Calculations on ordered Sn0.1Ge0.9 in I-4m2 with DFT-HSE06 yield a calculated least direct gap of 0.43 eV and a calculated band gap with spin-orbit coupling of 0.31 eV. In experiments on Sn0.1Ge0.9 (alloy, Fd-3m), the smallest direct gap is 0.53 eV (film, 59 nm, 82 K, photovoltage spectroscopy).